Computed values

ZnGaSn₂ (R3m) by r2SCAN meta-GGA → interband ε2 (0.5 eV) 68, interband ε2 (0.75 eV) 107, interband ε2 (1 eV) 109, interband ε2 (1.25 eV) 65, interband ε2 (1.5 eV) 34, interband ε2 (2 eV) 19
ThCo2Si2 (I4/mmm) by r2SCAN meta-GGA → states at Fermi level with spin-orbit coupling 0.53 per eV per atom
Ba₂CeMoO₆ (I4/m) by r2SCAN+U → volume 15.4 Å³ per atom
C₈H₂₀ClCrNO₃ (C2) by r2SCAN+rVV10 → volume 8.3 Å³ per atom; vs expt.: volume = 9.23 Å³/atom (296 K, diffraction)
Eu(OH)I (C2/m) by r2SCAN + SOC → orbital moments (spins along b, I) 0.002 μB
NaGaIn₂Br₆ (R3̄) by r2SCAN meta-GGA → lowest optical phonon at the zone centre (negative if imaginary) 36.20 cm⁻¹, mean electronic relative permittivity 4.200, long-wavelength refractive index (mean over directions) 2.049
amorphous Zr48Si26Hf17La9 oxide by r2SCAN+rVV10 (remark: a learned potential made the glass) → harmonic heat capacity (500 K) 0.511 J/(g K), harmonic heat capacity (600 K) 0.531 J/(g K)
B2 CoFe (Pm3̄m) by OFR2 → density of states within about 0.4 eV of the Fermi level 0.689 states/eV per atom, spin polarisation near the Fermi level -57.87 %, largest spin moment on one atom 2.807 μB; vs expt.: ordered moment = 2.9 μB (for Fe, ordered alloy, neutron diffraction and magnetometer)
Ca₂Ag₅F₁₂ (P1̄) by r2SCAN meta-GGA → bulk modulus 40 GPa
Ba₃CaSe₄ (Cmmm) by HSE06 hybrid DFT → theoretical band gap 2.76 eV
KGaP₄O₁₂ (C2/m) by r2SCAN meta-GGA → distance to the next valence band 0.05 eV
Pb5O4(SO4) (P21/c), interstitial Pb, in the growth that favours it most by r2SCAN with HSE06 band edges (remark: further charges may be stable) → formation energy with Fermi level at valence band top (charge +2) -1.73 eV, formation energy with Fermi level at valence band top (charge 0) 3.08 eV
Ba₄IrI₂Br (P2/m) by r2SCAN+rVV10 → interband ε2 (0.5 eV) 9.2, interband ε2 (0.75 eV) 5.1, interband ε2 (1 eV) 2.2, interband ε2 (1.25 eV) 1.6, interband ε2 (1.5 eV) 1.4, interband ε2 (2 eV) 2.2
YAgSeS (Cmm2) by r2SCAN meta-GGA → rms displacement along one axis at 298 K (Ag) 0.155 Å, rms displacement along one axis at 298 K (Y) 0.095 Å, rms displacement along one axis at 298 K (Se) 0.101 Å, rms displacement along one axis at 298 K (S) 0.100 Å
La2YSb3 (C2/m) by r2SCAN+rVV10 → plasma frequency 1.40 eV, rms Fermi velocity 5.14 ×10⁵ m/s, resistivity times mean free path 132 ×10⁻¹⁶ Ω m², lowest plasma frequency 1.39 eV, highest plasma frequency 1.41 eV, resistivity times mean free path along best axis 130 ×10⁻¹⁶ Ω m²
delafossite copper aluminum dioxide (R3̄m), substitutional W on the Cu site, 1/16 substitution by HLE16 → net spin moment of the cell 5.002 μB, largest spin moment on one atom 3.554 μB
Cs₄US₅ (I4) by r2SCAN+rVV10 → formation energy -1.46 eV per atom
C₆H₈Li₂O₄ (P1̄) by r2SCAN+rVV10 → energy above hull 77 meV/atom, cohesive energy 4.77 eV/atom, density 1.51 g/cm³
La₃Pd₃Al₈ (Immm) by r2SCAN meta-GGA → formation energy -0.69 eV per atom
celestine (strontium sulphate) (Pnma), electrons as charge carriers by HSE06 + SOC → Seebeck coefficient at 300 K (doping 1e+18 per cm³) -399 μV/K, Seebeck coefficient at 300 K (doping 1e+19 per cm³) -208 μV/K, Seebeck coefficient at 300 K (doping 1e+20 per cm³) -66 μV/K
PdAu2Sb6 (P-31m) by r2SCAN+rVV10 → colour CIELAB (L*) 87, colour CIELAB (a*) -1, colour CIELAB (b*) 1, colour CIELAB (C*) 1
C₂₀H₁₀N₄O₂ (P1̄), under 3 GPa pressure by r2SCAN+rVV10 → electron effective mass 1.34 electron masses
Ba₂Sc₂Sn₂O (I4/mmm) by r2SCAN meta-GGA → wavelength (dip in reflectance) 620 nm, reflectance (dip in reflectance) 35 %
β-zirconium nitride iodide by r2SCAN+rVV10 → electron density of states mass 2.8 m_e, effective density of conduction states at 300 K 1.2e+20 per cm³, distance to the next conduction band 1.23 eV, hole mass 0.83 m_e, hole density of states mass 1.5 m_e, effective density of valence states at 300 K 4.8e+19 per cm³